Crystal; Space group; Method; Compression modulus [GPa]; experimental value
tetragonal ZnAl2SnP4; No. 121; r2SCAN meta-GGA; 82; -
monoclinic Ti8Se3; No. 12; r2SCAN meta-GGA; 124; -
HfTiAu6; Pmm2; r2SCAN meta-GGA; 164; -
antiperovskite Sc3TlC; -; r2SCAN meta-GGA; 105; -
triclinic Ag3Ga4; No. 2; r2SCAN meta-GGA; 74; -
K3Rh(C2O4)2Cl2·4H2O; C2/m; r2SCAN meta-GGA; 24; -
orthorhombic RaCr2O6; No. 63; r²SCAN+U; 45; -
hexagonal CoGa3O6; No. 187; r²SCAN+rVV10; 211; -
Y2FeO5; Pnma; r²SCAN+U; 149; -
MnRh3Ga4; P4/mmm; r2SCAN meta-GGA; 162; -
hexagonal YbCuBi; No. 194; r2SCAN meta-GGA; 54; -
rhombohedral HfTi6Sn4; No. 166; r2SCAN meta-GGA; 110; -
Cu2TiTe3; P21/m; rVV10; 30; -
HfF4; P21/c; r2SCAN meta-GGA; 111; -
orthorhombic CaYIr6B4; No. 47; r2SCAN meta-GGA; 252; -
monoclinic Sc6As5S; No. 12; r2SCAN meta-GGA; 94; -
hexagonal LaFe6Si6; No. 191; r2SCAN meta-GGA; 138; -
orthorhombic La5Pd6; No. 65; r2SCAN meta-GGA; 73; -
rock-salt CaSe; Fm-3m; rev-vdW-DF2; 51; bulk modulus = 52 GPa (298 K, isothermal)
hP12-WB2; No. 194; optB88-vdW; 317; bulk modulus = 349 GPa (powder, ultrasonic)
hexagonal NbWPt6; No. 187; r2SCAN meta-GGA; 287; -
orthorhombic Ta3Mo5; No. 71; r2SCAN meta-GGA; 249; -
tetragonal GdRuPO; No. 129; r2SCAN meta-GGA; 122; -
rhombohedral Al7As4Sb3; No. 146; SevenNet-l3i5 (machine-learned potential); 59; -
trigonal Cr2Te3; No. 163; r2SCAN meta-GGA; 45; -
monoclinic Rh6Pt; No. 12; GFN1-xTB (tight binding); 179; -
Hf4RhAl; I422; r2SCAN meta-GGA; 134; -
C20H20Cl2N2O4; P-1; r²SCAN+rVV10; 15; -
monoclinic Zn3Al4Cr2O12; No. 12; r²SCAN+U; 207; -
Sr5PbSe6; P-31m; DFT (PBEsol); 45; -
rhombohedral RbU(BO3)2; No. 148; r²SCAN+U; 43; -
rhombohedral FeNb3(PO4)6; No. 146; r²SCAN+U; 67; -